DFT results

crystal	space group	case	functional	theoretical band gap [eV]	measured
CaGa4O7	C2/c, monoclinic	+0.8% uniaxial strain along [100]	r2SCAN meta-GGA	3.26	-
CsAsO3	Cmce, orthorhombic	-	DD-r²SCANH with spin-orbit coupling	7.93	-
NaLiSeO4	I-4	-	HSE06 hybrid DFT	6.17	-
Zn2SiO4 (zinc orthosilicate)	I-42m, tetragonal	-	mBJ	5.01	Zn2SiO4 (willemite, R-3): band gap = 5.4 eV
Li7TaO6	R3, rhombohedral	-	DD-r²SCANH with spin-orbit coupling	7.71	-
CaAgSeCl	R-3m, rhombohedral	-	r²SCAN-L	1.89	-
Sn6SiO8	F-43m, cubic	-	HSE06 hybrid DFT	2.25	-
CaMg30MnO32	P4/mmm, tetragonal	-	HSE06 hybrid DFT	4.36	-
TiNiRhSn	I-4m2, tetragonal	-	r2SCAN meta-GGA	0.00	-
C11H12O5S	P-1, triclinic	-	HSE06 hybrid DFT	4.11	-
ordered Si0.5Ge0.125Sn0.375	Cmm2, orthorhombic	+3% biaxial strain in the (001) plane	DFT (PBEsol)	0.00	-
NbMo2Se2Te4	P3m1, trigonal	-3% biaxial strain in the (0001) plane	PBEsol+DMFT	0.00	-
Pb7S2Se2Te3	C2/m, monoclinic	-	DFT (PBEsol)	0.27	-
Cd2SiO4	Pnma	-	HSE06 hybrid DFT	3.42	-
FrSc5S8	C2/m	-	HSE06 hybrid DFT	2.54	-
cubic perovskite BaNbO3	Pm-3m	+1% biaxial strain in the (111) plane, other dimensions held	HSE06 hybrid DFT	0.00	-
KAuCl2	R-3m, rhombohedral	-	HSE06 hybrid DFT	4.98	-
ordered MgAs0.5P3.5	P1, triclinic	-3% uniaxial strain along [001]	B3LYP	1.55	-
W3CrO12	I4mm	-	DFT-LDA	0.00	-
NaCeS2	R-3m, rhombohedral	-	r2SCAN meta-GGA	0.84	-
NaC2H3N4·2H2O	P-1	-	HSE06 hybrid DFT	5.63	-
Ba2InGaO5	Cmc21, orthorhombic	-	HSE06 hybrid DFT	3.74	-
PbTa2V2O11	R-3m, rhombohedral	-	GW (G₀W₀@r²SCAN)	4.55	PbTa2V2O11 (Cm): band gap = 2.24 eV (powder, UV-vis diffuse reflectance)
Ba6Bi2Al12O27	R3	-	HSE06 hybrid DFT	4.72	-